First-principles data

[r²SCAN] SrTiSi3O9 (P-6c2) (remark: signs depend on the cell's orientation): Pockels coefficient r22 = -1.47 pm/V
[r²SCAN] Ca2SnO4 (P42/ncm): energy above hull (E_hull) = 74 meV per atom, atomization energy per atom = 5.34 eV per atom, mass per unit volume = 4.60 g/cm^3, energy of formation including the spin-orbit interaction = -2.654 eV per atom
[r2SCAN+U] delafossite CuCoO2 (R-3m), at 600 K: a-axis lattice thermal conductivity of a single 100 nm grain = 28 W/(m·K), single-grain lattice thermal conductivity κ_l (b axis, 100 nm grain) = 28 W/(m·K), grain-interior phonon thermal conductivity parallel to c at 100 nm grain size = 26 W/(m·K)
[DFT-LDA] BaIrPdO6 (P312): total magnetic moment per atom = 0.28 Bohr magnetons per atom
[r2SCAN+rVV10] ZnSn2Bi (R3m): wavelength at the reflectance minimum = 500 nm, reflectance at the local minimum of the reflection spectrum = 68 %
[r2SCAN+U] Li4MnAlO6 (C2): density of states at the Fermi energy = 0.39 per eV per atom
[HSE06 + SOC] LiGeNbO5 (Pnma), electrons as charge carriers: S (600 K, doping 1e+18 cm⁻³) = -751 μV/K, S (600 K, doping 1e+19 cm⁻³) = -552 μV/K, S (600 K, doping 1e+20 cm⁻³) = -354 μV/K, S (600 K, doping 1e+21 cm⁻³) = -164 μV/K
[r²SCAN] Zr2PtGa2 (P4/mbm): imaginary part of the interband dielectric function at 3 eV = 16, imaginary part of the interband dielectric function at 5 eV = 8.4
[r2SCAN+U] PdCrF6 (R-3): m_e* (∥ ab) = 6.3 m_e, m_e* along c = 5.6 m_e
[r2SCAN+U] Sr3YCr2O8 (P1): largest sphere-integrated spin magnetic moment = 2.28 Bohr magnetons
[r2SCAN+rVV10] Hg3TeS2 (Cc): shear modulus G = 12.9 GPa, Young's modulus = 35.9 GPa, Poisson's ratio σ = 0.39, mass per unit volume = 7.75 g/cm^3, K = 53.5 GPa, universal anisotropy index (5G_V/G_R + K_V/K_R − 6) = 1.5
[r2SCAN+rVV10 and r2SCAN] Ge4SiS6 (Cc): conduction-band Fröhlich electron–phonon coupling constant = 1.35, polaron binding energy for electrons = 40 meV, electron-polaron mass m_pol = 1.2 m_e, hole–LO-phonon Fröhlich coupling α_h = 1.49, hole polaron binding energy = 45 meV, m_pol (holes) = 1.6 m_e
[r²SCAN] α-NiMoO4 (C2/m): maximum site-projected spin moment = 1.659 Bohr magnetons; vs expt.: ordered moment 1.45 μB (for Ni, 1.5 K, neutron powder diffraction)
[r²SCAN] Li2LaAtO6 (R-3): mean atomic volume = 13.3 Å³ per atom
[r2SCAN+U] LiTlNpI6 (P-31c): width of the fully spin-polarized energy window below the VBM = 0.08 eV, conduction band edge splitting ΔE_c between spin channels = 1.04 eV
[r2SCAN+U] La4Cu3MoO12 (P21/m): mass per unit volume = 5.75 g/cm^3, energy relative to competing phases = 16 meV per atom